Q: What does r2SCAN+rVV10 give for rhombohedral GeBi<sub>2</sub>Te<sub>4</sub> (No. 166) (R-3m ordered phase, 20% dissimilar pairs)?
A: The energy of formation is -0.2 eV per atom.
In experiments on GeBi2Te4 (alloy, R-3m), the formation enthalpy is -114 kJ/mol (quantitative DTA).